{"compound": "La3Pt4Zn2Cd2", "space_group": "Imm2, no. 44", "method": "PET-OMAD-S (machine-learned potential)", "bulk modulus K [GPa]": 91}
{"compound": "Pt5Cu2Si", "space_group": "Pbam, no. 55", "method": "r²SCAN", "zz component of the Cu electric-field-gradient tensor in its principal axis system [×10²¹ V/m²]": 1.44, "(Vxx − Vyy)/Vzz at the Cu site": 0.03, "size of the Cu NMR quadrupolar coupling CQ [MHz]": 7.67, "highest Cu NQR frequency [MHz]": 3.84, "zz component of the Si electric-field-gradient tensor in its principal axis system [×10²¹ V/m²]": 2.88, "(Vxx − Vyy)/Vzz at the Si site": 0.48}
{"compound": "SrNiGa3", "space_group": "I4mm, no. 107", "system": "neutral missing Ga atom (5-fold site), 25-atom host supercell, chemical potentials taken from the elemental phases", "method": "r²SCAN", "formation energy [eV]": 1.39}
{"compound": "Mg4Te3S", "space_group": "Pmm2, no. 25", "method": "r2SCAN+rVV10", "gravimetric heat capacity at constant volume (298 K) [J/g·K]": 0.360}
{"compound": "InP3", "space_group": "R-3m", "system": "holes", "method": "r2SCAN + spin-orbit coupling", "remark": "The undoped crystal's own electrons and holes change the coefficient by 10 μV/K or more up to 10²¹ per cm³ at 300 K, up to 10²¹ at 600 K and up to 10²¹ at 900 K, and the second set's often at heavier doping and lower temperature too. Those values hang on the overlap, and on giving electrons and holes the same relaxation time. r2SCAN can close a real gap. HSE06 gives these bands no gap", "S at carrier concentration 1e+18 cm⁻³ and T = 300 K [μV K⁻¹]": 13, "S at carrier concentration 1e+19 cm⁻³ and T = 300 K [μV K⁻¹]": 13, "S at carrier concentration 1e+20 cm⁻³ and T = 300 K [μV K⁻¹]": 17, "S at carrier concentration 1e+21 cm⁻³ and T = 300 K [μV K⁻¹]": 26}
{"compound": "Ca6ZrS8", "space_group": "Fm-3m, no. 225", "system": "holes in the valence band", "method": "HSE06 + spin-orbit coupling", "S at carrier concentration 1e+18 cm⁻³ and T = 300 K [μV K⁻¹]": 566, "S at carrier concentration 1e+19 cm⁻³ and T = 300 K [μV K⁻¹]": 369, "S at carrier concentration 1e+20 cm⁻³ and T = 300 K [μV K⁻¹]": 187, "S at carrier concentration 1e+21 cm⁻³ and T = 300 K [μV K⁻¹]": 75}
{"compound": "X1-lanthanum oxyorthosilicate", "system": "Si self-interstitial", "method": "r2SCAN with HSE06 band edges", "remark": "further charges may be stable", "ZPL energy for hole capture by the 0 charge state [eV]": 3.98, "dFC (hole capture, initial charge state 0) [eV]": 0.89, "⟨ħω⟩ (h⁺ capture, initial q = 0) [meV]": 58, "lower limit of the Huang-Rhys parameter for hole capture at q = 0": 15.4, "classical hole capture barrier from the configuration coordinate diagram (initial charge 0) [eV]": 2.67, "emission peak energy for radiative hole capture in charge state 0 [eV]": 3.09}
{"compound": "(051) FeNi2 surface", "space_group": "Immm, no. 71", "method": "r²SCAN", "specific surface energy [J m⁻²]": 2.44}
{"compound": "LaZnPO", "space_group": "P4/nmm, no. 129", "method": "HSE06 + spin-orbit coupling", "conductivity-to-relaxation-time ratio (undoped, a direction, 900 K) [×10¹⁸ per Ω m s]": 0.0017, "intrinsic electrical conductivity in the c direction divided by the relaxation time at 900 K [×10¹⁸ per Ω m s]": 0.00027}
{"compound": "Sr2ZrGeO6", "space_group": "Fm-3m, no. 225", "system": "holes in the valence band", "method": "HSE06 + spin-orbit coupling", "largest ratio of power factor to scattering time at 300 K [×10¹⁰ W/(m K² s)]": 33, "largest ratio of power factor to scattering time at 600 K [×10¹⁰ W/(m K² s)]": 67, "largest ratio of power factor to scattering time at 900 K [×10¹⁰ W/(m K² s)]": 88}
{"compound": "SrFeF5", "space_group": "Cm", "method": "r2SCAN+U", "MFA critical temperature Tc [K]": 183, "Weiss temperature θW [K]": -183, "magnon bandwidth [meV]": 19, "spin-wave velocity vsw (maximum) [km/s]": 11}
{"compound": "Ca5Co2Sc2O12", "space_group": "C2, no. 5", "method": "r2SCAN+U", "volume scaling exponent of the magnetic moment": 0.90, "bulk modulus of elasticity [GPa]": 113}
{"compound": "In4Al2PAs5", "space_group": "P3m1", "system": "neutral As vacancy (site 2 of 5), 36-atom cell, from the pure elements", "method": "mBEEF", "remark": "doubtful: it includes the strain energy of another functional's geometry", "formation energy [eV]": 4.13}
{"compound": "Na9Li4Fe3Zr3Ti5O27", "space_group": "P1, no. 1", "method": "r²SCAN", "stabilisation energy of the lowest-energy order found (collinear or non-collinear) with respect to the candidate's own magnetic order [meV per magnetic atom]": 20.3, "energy gain of noncollinear order at fixed geometry [meV per magnetic atom]": 9.2, "relative spin angle θ for the closest neighbors that are not collinear [degrees]": 121, "noncollinear (NCL) energy gain ΔE vs. the lowest collinear (CL) state [meV per magnetic atom]": 20.3, "energy gain of noncoplanar order over the lowest coplanar or collinear state [meV per magnetic atom]": 0.0, "EFM − E_min (minimum over collinear and non-collinear orders) [meV per magnetic atom]": 427}
{"compound": "Nb2CAs MAX phase", "method": "anisotropic Eliashberg theory in r2SCAN", "superconducting transition temperature from anisotropic Eliashberg theory with the r2SCAN functional [K]": 1.0, "measured": "superconducting temperature 2 K (roughly)"}
{"compound": "RaSrMgMoO6", "space_group": "F-43m", "method": "r²SCAN", "electron effective mass m* [m₀]": 1.12}
{"compound": "CuAlTeS", "space_group": "I2_12_12_1, no. 24", "method": "r²SCAN", "largest longitudinal piezoelectric stress constant [C/m²]": 0.04, "maximum longitudinal piezoelectric strain coefficient [pC/N]": 0.4, "maximum piezoelectric strain constant in shear [pC/N]": 0.9, "magnitude of the hydrostatic piezoelectric coefficient dh [pC/N]": 0.0, "maximum longitudinal g coefficient [mV m/N]": 5.0, "largest squared thickness coupling factor [%]": 0.0}
{"compound": "LiInSi2N4", "space_group": "Pc", "method": "HSE", "computed bandgap [eV]": 3.99}
{"compound": "KSc(SO4)2", "space_group": "P-3m1", "method": "r²SCAN", "K 3p PDOS per atom integrated over occupied states": 6.0, "VBM-referenced center of mass of the occupied K 3p partial DOS [eV]": -10.78, "Sc 3d PDOS per atom integrated over occupied states": 1.2, "VBM-referenced center of mass of the occupied Sc 3d partial DOS [eV]": -4.16, "S 3p PDOS per atom integrated over occupied states": 1.2, "VBM-referenced center of mass of the occupied S 3p partial DOS [eV]": -6.08}
{"compound": "WNiIr2", "space_group": "I4/mmm", "method": "r²SCAN", "ε2^inter(3 eV)": 37, "ε2^inter(5 eV)": 10}
{"compound": "CsK2AgBr4", "space_group": "Cmcm", "method": "r2SCAN + spin-orbit coupling", "spin splitting of the valence band [meV]": 0.00, "linear-in-k valence-band spin-splitting parameter [eV Å]": 0.00, "spin-orbit-induced spin splitting in the conduction band [meV]": 0.00, "conduction-band spin-splitting constant α [eV Å]": 0.00}
{"compound": "film of orthorhombic BaH2(001) on cubic Mg3NF3(100)", "method": "r2SCAN+rVV10", "W_sep [J m⁻²]": 0.90, "minimum interfacial distance [Å]": 1.85, "potential step due to the interface dipole [eV]": 0.16}
{"compound": "C36 TaCo2", "space_group": "P6_3/mmc, no. 194", "method": "r²SCAN", "Fermi-level density of states g(EF) in the presence of SOC [per eV per atom]": 1.25, "cohesive energy with SOC [eV atom⁻¹]": 5.69}
{"compound": "Ta6W5Cr", "space_group": "Immm, no. 71", "method": "r²SCAN", "magnitude of the spin contribution to the chromium magnetic moment in the presence of SOC [μB]": 2.30}
{"compound": "Ga3SbAs2", "space_group": "Imm2", "method": "r2SCAN+rVV10", "computed smallest direct gap [eV]": 0.57}
{"compound": "film of sulvanite-type Cu3TaTe4(110) on orthorhombic NiFe2O4(100) [spinel (110)]", "method": "r2SCAN+rVV10", "minimum interfacial distance [Å]": 1.93}
{"compound": "RbAg(SO4)2", "space_group": "P-1, no. 2", "method": "r²SCAN", "effective mass mn* for electrons 16° away from the a axis [m₀]": 8.8, "me* (18° from [001]) [m₀]": 24}
{"compound": "Ti3RuCoCu", "space_group": "I4/mmm, no. 139", "system": "-1.5% biaxial strain parallel to (001)", "method": "PBEsol+DMFT", "largest persistent d-electron local moment in the paramagnet [μB]": 0.440, "largest unscreened (instantaneous) d-shell local moment [μB]": 1.635, "quasiparticle mass enhancement": 1.389}
{"compound": "(010) AgInTiS3 surface", "space_group": "Cmcm, no. 63", "system": "Ag-terminated, with In beneath", "method": "r²SCAN", "vacuum work function [eV]": 4.39}
{"compound": "Tl2InPaF8", "space_group": "I-4m2, no. 119", "method": "r2SCAN shifted to the HSE06 gap", "ordinary-ray index of refraction at a wavelength of 589 nm": 1.86, "refractive index at 589 nm for light polarized along c": 1.87}
{"compound": "PaSe2S", "space_group": "P2_1/m, no. 11", "method": "HSE", "maximum absolute local magnetic moment on Pa (atomic-sphere integration) [μB]": 0.19}
{"compound": "melt-quenched amorphous Ge6Se57Te37", "method": "r2SCAN+rVV10", "remark": "a learned potential made the glass; this method failed its lab check; its conductivities tend to be low", "harmonic Allen-Feldman heat conductivity at 300 K [W m-1 K-1]": 0.138, "coefficient of thermal diffusivity at 300 K [mm²/s]": 0.112}